Computed values

Crystal; Space group; Functional; E_form [eV per atom]; experiment
Zn2La; Imma; r2SCAN; -0.40; formation enthalpy -101 kJ/mol, or -0.349 eV per atom (at 298 K, by solution calorimetry in tin)